Calculated properties

With r2SCAN+rVV10, we obtain for Mo2TiS5Se [Cm] a formation enthalpy of -1.06 eV per atom.
With DFT (r2SCAN), we obtain for HoPS4 [#142] (T = 300 K) a cubic-to-harmonic force ratio in percent at classical thermal displacements of 16, a Γ_4ph as a percentage of Γ_total for heat-carrying phonons of 6 and a tunnelling contribution as a percentage of thermal conductivity of 20.
With DFT (r2SCAN), we obtain for Al2Pt9Ta [#123] a compression modulus of 253 GPa.
Calculations on Ag5Mg5Ca2 [#47] with DFT (r2SCAN) yield a L* value of 90, an a* value of 2, a b* of 5 and a C* (CIELAB color) of 5.
With DFT (r2SCAN), we obtain for AlNiPt2 [#139] a DOS(E_F) (with SOC) of 0.62 per eV per atom and a cohesive energy with SOC of 5.28 eV per atom.
Calculations on AlInLa [#62] with DFT (r2SCAN) yield an average Bader charge of La of 1.24 e, an average Bader charge of In of -1.07 e and an average Bader charge of Al of -0.17 e.
With DFT (r2SCAN), we obtain for TiZrCuSe4 [#74] a shear modulus of 29.7 GPa, a modulus of elasticity in tension of 78.7 GPa, a Poisson's ratio of 0.32, a crystal density of 5.55 g/cm³, a bulk modulus B of 74.2 GPa and a Ranganathan–Ostoja-Starzewski anisotropy index of 0.11.
Calculations on an inverse perovskite Ti3AlN(100)/trirutile zinc antimonate (100) junction with r2SCAN+rVV10 yield a shortest nearest-neighbor distance across the interface of 1.79 Å and a dipole-induced potential shift at the interface of -2.12 eV.
With DFT (r2SCAN), we obtain for CuPt4Co3 [#123] a single-crystal elastic constant C11 of 437 GPa, a single-crystal elastic constant C12 of 94.6 GPa, a single-crystal elastic constant C13 of 167 GPa, a single-crystal elastic constant C33 of 302 GPa, a single-crystal elastic constant C44 of 113 GPa and a single-crystal elastic constant C66 of 38.9 GPa.
With DFT (LDA), we obtain for In3S4 [C2/m] a mean atomic volume of 22.1 A^3/atom. As measured, In3S4 (Fd-3m) has a volume of 22.02 Å³/atom (diffraction).
Calculations on Zn3Cd2STe4 [#160] with PET-MAD-S 1.6 (machine-learned potential) yield a lowest ω_opt(Γ) (< 0 if imaginary) of 23.77 cm^-1.
Calculations on CrAuO2 [#194] with hybrid DFT (HSE06) (remark: not the ground state) yield a calculated band-gap energy of 2.18 eV.
Calculations on Sr2IrN [P4/mmm] with r2SCAN+rVV10 yield an absolute value of eQV_zz/h at the nitrogen nucleus of 1.95 MHz and a max. NQR freq. (N) of 1.46 MHz.
Calculations on Ac2TlRb3O6 [#12] with r2SCAN shifted to the HSE06 gap yield a refractive index n for 589 nm light polarised normal to (001) of 1.95, an index of refraction along a at a wavelength of 589 nm of 2.06 and a refractive index for 589 nm light polarised parallel to the b-axis of 2.06.
With r2SCAN with HSE06 band edges, we obtain for Se_i in Ga2CaSe4 [#70] a ZPL of the conduction-band-to-defect transition (initial charge state -1) of 1.56 eV, a reorganization energy for electron capture by the q = -1 defect of 0.56 eV, a mean phonon energy E_ph for capture of an electron by the -1 charge state of 16 meV, a lower limit on the Huang–Rhys factor for electron capture by a center of charge -1 of 34.1, a classical CC-diagram barrier to nonradiative electron trapping by a defect of charge -1 of 0.45 eV and an E_em (radiative e⁻ capture, initial charge -1) of 1.00 eV.
Calculations on ZnN6 [#5] with DFT (r2SCAN) yield a net magnetic moment μ of 0.00 μB per atom.
With DFT (r2SCAN), we obtain for Cu3Au-type Ir3Sc a reflectivity for light of wavelength 450 nm of 53 %, a reflectivity for light of wavelength 550 nm of 69 %, a reflectivity for light of wavelength 633 nm of 66 % and a reflectivity for light of wavelength 650 nm of 66 %.
Calculations on MnN2F2 [#12] with r2SCAN+rVV10 yield a mean-field transition temperature T_MF of 10 K and a Curie–Weiss temperature of 10 K.
Calculations on holes in Ag3AsS4 [#31] with HSE06 + SOC yield a S (300 K, doping 1e+18 cm⁻³) of 541 μV/K, a S (300 K, doping 1e+19 cm⁻³) of 347 μV/K, a S (300 K, doping 1e+20 cm⁻³) of 180 μV/K and a S (300 K, doping 1e+21 cm⁻³) of 71 μV/K.
With DFT (r2SCAN), we obtain for GaMn2PaGe [#107] a net magnetic moment μ of 0.00 μB per atom.
Calculations on the strontium stannate–KTa0.5Nb0.5O3 heterointerface, pseudomorphic on SrSnO3(001) with a dielectric-dependent hybrid + SOC yield a valence band offset ΔE_v (positive if lower in KTa0.5Nb0.5O3) of -0.642 eV, a calculated bandgap of SrSnO3 of 4.281 eV and a calculated bandgap of KTa0.5Nb0.5O3 of 3.181 eV.
With DFT (r2SCAN), we obtain for MoTe2O7 [#14] a compression modulus of 29 GPa.
With DFT (r2SCAN), we obtain for YLa6Ca [#123] a plasma frequency of 1.78 eV, a r.m.s. Fermi speed of 2.57 ×10⁵ m/s, a resistivity–mean free path product (ρλ) of 44.6 ×10⁻¹⁶ Ω m², a ħω_p,min of 1.59 eV, a largest principal value of ω_p of 1.87 eV and a product of bulk resistivity and mean free path (ρ_0λ) along the optimal axis of 40.8 ×10⁻¹⁶ Ω m².
With r2SCAN+rVV10 shifted to the HSE06 gap, we obtain for C12H15ClN2O2S [P-1] an index of refraction at 25° to the a-axis for a wavelength of 589 nm of 1.69, a principal refractive index at 589 nm (23° from b) of 1.81 and an index of refraction at 589 nm for light polarized 35° from the c-axis of 1.88.
Calculations on BePo [#216] with HSE06+D3 yield a calculated smallest valence-to-conduction band separation at the same k-point of 2.87 eV, a bandgap calculated with spin–orbit coupling (SOC) of 1.22 eV and a crystal density of 7.67 g/cm³. In the lab, it shows a density of 7.3 g/cm³ (sphalerite).
With r2SCAN+rVV10, we obtain for CuCeCsS3 [#63] (T = 300 K) an upper cut-off frequency enclosing 50% of the integrated spectral thermal conductivity κ(ω) of 51 cm^-1 and an upper cut-off frequency enclosing 90% of the integrated spectral thermal conductivity κ(ω) of 133 cm^-1.
With DFT (r2SCAN), we obtain for neutral V_Mg in MgCu4Sn-type Ni4PrMg (24-atom cell, chemical potentials of the pure elements) (remark: doubtful: it includes the strain energy of another functional's geometry) a defect formation energy of 0.24 eV.
With DFT (r2SCAN), we obtain for CuLa3O2S3 [#62] a static dielectric constant κ of 21.3.
Calculations on Pd7Co [#139] with DFT (r2SCAN) yield a plasma frequency of 5.53 eV, a r.m.s. Fermi speed of 4.14 ×10⁵ m/s, a ħω_p,min of 4.78 eV and a largest principal value of ω_p of 5.87 eV.
With DFT (r2SCAN), we obtain for MnYSiN [#129] a plasma frequency of 1.75 eV, a r.m.s. Fermi speed of 1.97 ×10⁵ m/s, a resistivity–mean free path product (ρλ) of 34.9 ×10⁻¹⁶ Ω m², a ħω_p,min of 1.41 eV, a largest principal value of ω_p of 1.90 eV and a product of bulk resistivity and mean free path (ρ_0λ) along the optimal axis of 30.5 ×10⁻¹⁶ Ω m².
With DFT (r2SCAN), we obtain for TaBaTeO6 [#163] a net magnetic moment μ of 0.00 μB per atom.
With an optimally tuned hybrid with spin-orbit coupling, we obtain for YInO3 [P63cm] a calculated band-gap energy of 4.31 eV. In experiments on YInO3 (P63cm), the band gap is 3.8 eV (powder, diffuse reflectance edge).